Simulation summary

We ran r²SCAN+rVV10 on Ba5As2OSe (#36) and found that its spontaneous polarisation is 11.6 μC/cm², its ferroelectric switching barrier (upper bound) is 31.5 meV atom⁻¹, its upper bound on the polar well depth is 31.5 meV atom⁻¹, its upper bound on the theoretical polarization switching field is 46.0 MV/cm and its excess energy of the non-polar reference phase over the polar crystal is 31.5 meV atom⁻¹.
We ran PET-OMAD-S (machine-learned potential) on HfSiO4 (I41/amd) and found that its G_VRH is 107.6 GPa, its Hill-averaged Young's modulus is 278.0 GPa, its elastic stiffness constant C11 is 418.2 GPa, its elastic stiffness constant C12 is 63.48 GPa, its elastic stiffness constant C13 is 147.3 GPa and its elastic stiffness constant C33 is 471.8 GPa. As measured, HfSiO4 (I41/amd) has a Young's modulus of 297 GPa (powder, nanoindentation).